RbKPdCl₄ (#47) by PBEsol => isotropic shear modulus μ (Hill approximation) 7.84 GPa, Young's modulus (Voigt–Reuss–Hill average) 19.71 GPa, ω_max(Γ) of the simulation cell 334.9 cm⁻¹, Poisson's ratio (Hill) 0.257, longitudinal acoustic velocity (polycrystalline average) 2.855 km/s, polycrystalline shear wave velocity 1.634 km/s
Mo₂C (#164) by MACE-MPA-0 (machine-learned potential) => isotropic shear modulus μ (Hill approximation) 108.0 GPa, Young's modulus (Voigt–Reuss–Hill average) 286.6 GPa, elastic constant C11 396.5 GPa, elastic constant C12 155.3 GPa, elastic constant C13 233.1 GPa, elastic constant C33 491.4 GPa; vs experiment: Mo2C (Pbcn): shear modulus 139 GPa (ultrasonic pulse-echo); Mo2C (β, hexagonal, P63/mmc): Young's modulus 540 GPa